Reported measurements

K2OsCBr5O (Pna21, Z = 4, diffraction) | lab-measured | cell volume V 1115 Å³
CaI2 (CdI2 type (C6), P-3m1, 3 atoms per cell) | lab-measured | cell volume V 121.7 Å³
LaRh3B2 (hexagonal kagome-layered structure, P6/mmm, Z = 1, earlier experiment) | lab-measured | cell volume V 81.8 Å³
FeSiP3O11 (R-3c, hexagonal axes, Z = 12, diffraction) | lab-measured | cell volume V 2324 Å³
ZrGa3 (tetragonal, I4/mmm, Z = 4) | lab-measured | cell volume V 274.5 Å³
H14C6O (C2/m, Z = 4, 123 K, diffraction) | lab-measured | cell volume V 698.6 Å³
Be2C (Fm-3m, 12 atoms per cell, X-ray powder diffraction) | lab-measured | cell volume V 81.92 Å³
GdCu (Pm-3m, Z = 1, polycrystal, 295 K, powder X-ray diffraction) | lab-measured | cell volume V 43.54 Å³
Co(PdSe)2 (Ibam, 20 atoms per cell, single crystal, 295 K, single-crystal X-ray diffraction) | lab-measured | cell volume V 314.6 Å³
Ca3Al2H12O12 (Ia-3d, 232 atoms per cell, 300 K, diffraction) | lab-measured | cell volume V 1986 Å³
LiTaO3 (R3c, hexagonal axes, Z = 6, single crystal, single-crystal XRD) | lab-measured | cell volume V 316 Å³
Cu2MnSb (L2_1 (Heusler), Fm-3m, 16 atoms per cell) | lab-measured | cell volume V 226.6 Å³
NbCr2 (C15, Fd-3m, 24 atoms per cell) | lab-measured | cell volume V 340.1 Å³
K9Y3Si12O32F2 (P-1, Z = 1, 298 K, diffraction) | lab-measured | cell volume V 866.4 Å³
Ba2CaOsO6 (B-site ordered cubic double perovskite, Fm-3m, Z = 4, powder, 280 K, Rietveld refinement) | lab-measured | cell volume V 584.7 Å³
WRh3 (ε', D019 Ni3Sn-type, P63/mmc, Z = 2) | lab-measured | cell volume V 112 Å³
Cs (Im-3m, 2 atoms per cell) | lab-measured | cell volume V 231.5 Å³
SiB2Mo5 (I4/mcm, 32 atoms per cell, powder X-ray diffraction) | lab-measured | cell volume V 396.9 Å³
BaZrO3 (cubic perovskite, Pm-3m, Z = 1, 298 K, X-ray diffraction) | lab-measured | cell volume V 73.61 Å³
NbFeB (ZrNiAl type (ordered Fe2P), P-62m, 9 atoms per cell, X-ray diffraction) | lab-measured | cell volume V 101 Å³
YAg2 (MoSi2 type, I4/mmm, 6 atoms per cell) | lab-measured | cell volume V 126 Å³
EuAl20V2 (Fd-3m, Z = 8, diffraction) | lab-measured | cell volume V 3100 Å³
ScH2 (Fm-3m, 12 atoms per cell, 298 K, X-ray powder diffraction) | lab-measured | cell volume V 109.4 Å³
PbO (litharge (tetragonal, B10), P4/nmm, 4 atoms per cell) | lab-measured | cell volume V 79.22 Å³
YbCoO3 (Pnma, 20 atoms per cell, diffraction) | lab-measured | cell volume V 201.2 Å³
Li3FeN2 (Ibam, 24 atoms per cell, powder, X-ray diffraction) | lab-measured | cell volume V 225.9 Å³
CoTeMoO6 (P21212, Z = 2, diffraction) | lab-measured | cell volume V 235.8 Å³
BaCu2Se2 (Pnma, Z = 4, diffraction) | lab-measured | cell volume V 435 Å³
Ti (β, bcc, Im-3m, 2 atoms per cell, high-temperature phase, above 880 °C) | lab-measured | cell volume V 36.13 Å³
Ir4Ge5 (Ir4Ge5 type, tetragonal, P-4c2, Z = 4) | lab-measured | cell volume V 580.2 Å³
Cs7NbIn3As5 (P-1, 32 atoms per cell, diffraction) | lab-measured | cell volume V 1247 Å³
NiSe2 (Pa-3, Z = 4, powder) | lab-measured | cell volume V 211.7 Å³